Computed values

According to DFT (PBEsol), ScYO2S [No. 99] has a bulk modulus of 106 GPa. At the HSE06 hybrid DFT level, IrTlCs2Br6 [No. 225] shows a computed least direct gap of 2.84 eV, a computed band gap with spin-orbit coupling of 2.34 eV and a computed least direct gap with spin-orbit coupling of 2.48 eV. According to r2SCAN meta-GGA, CdPdEu [No. 62] has a volume of 23.3 Å³ per atom. Experiment gives CdPdEu (Pnma) a volume of 23.61 Å³/atom (diffraction). According to r2SCAN+rVV10, C26H32F2S2 [No. 2] has an electrons per atom (filled shells, F 2p) of 5.2 and a band centre from the valence band top (filled shells, F 2p) of -6.71 eV. According to r2SCAN+rVV10, a cubic SrMg(100)/orthorhombic Pd2B(010) junction has a work of separation of 3.17 J/m², a shortest distance across of 2.42 Å and a contact potential of -1.13 eV. At the DFT (PBEsol) level, AuNb2Ti3 [No. 123] shows a bulk modulus of 152 GPa. At the r2SCAN+rVV10 level, Ru6Ti6AsP5 [No. 189] shows a net moment of 0.00 μB per atom. According to r2SCAN+rVV10, Zr2SnSe5 [P3m1] has a shear modulus of 19 GPa and a Young's modulus of 46 GPa. According to HSE06+D3(BJ), Nb3S2 [No. 139] (remark: doubtful: this method may have relaxed the cell to another structure than the given one) has a lowest optical phonon at the zone centre (negative if imaginary) of 104.1 cm⁻¹. At the HSE06 hybrid DFT level, In4AlP4Sb [Imm2] (+1.5% uniaxial strain along [010]) shows a volume of 26.3 Å³ per atom. According to r2SCAN meta-GGA, Ba2TlRbBr6 [No. 146] (at the lattice parameters of KTlBa2Br6) has a lowest optical phonon at the zone centre (negative if imaginary) of 30.14 cm⁻¹, a mean electronic relative permittivity of 2.857, a long-wavelength refractive index (mean over directions) of 1.690 and a birefringence (extraordinary less ordinary index) of -0.021. According to r2SCAN meta-GGA, α-titanium(II) oxide has an energy of formation of -2.75 eV per atom. Experiment gives it a formation enthalpy of -519.61 kJ/mol (s-A (low-temperature), 298 K). According to r2SCAN meta-GGA, GaZn3Hf4 [No. 25] has a unscreened plasma energy of free electrons of 4.44 eV, a least unscreened plasma energy over polarisations of 2.88 eV, a lowest plasmon of 16.60 eV, a plasmonic quality −ε1/ε2 at 633 nm of 0.06, a sunlight absorbed by an opaque piece of 46 % and a daylight through a 10 nm film of 39 %. According to HSE06 hybrid DFT, Sc2MgF8 [No. 12] has a computed least direct gap of 8.85 eV and a computed band gap with spin-orbit coupling of 8.70 eV. At the r2SCAN meta-GGA level, Ni3Zr3Sb4 [No. 220] (for T = 600 K) shows a median free path (heat carriers) of 14 nm, a median speed (heat carriers) of 2.6 km/s and a median lifetime (heat carriers) of 4.8 ps. According to r2SCAN with spin–orbit coupling, GeSbTe3 [R-3] (remark: The undoped crystal's own electrons and holes change the coefficient by 10 μV/K or more up to 10¹⁸ per cm³ at 300 K, up to 10¹⁹ at 600 K and up to 10²⁰ at 900 K, and the second set's often at heavier doping and lower temperature too. Those values, of which some even have their sign reversed, hang on the gap, and on giving electrons and holes the same relaxation time. r2SCAN usually makes a gap too narrow. HSE06 gives these bands a gap of 0.34 eV) has a undoped Seebeck coefficient with scattering by density of states (300 K) of -363 μV/K, a undoped Seebeck coefficient with scattering by density of states (600 K) of -186 μV/K and a undoped Seebeck coefficient with scattering by density of states (900 K) of -133 μV/K.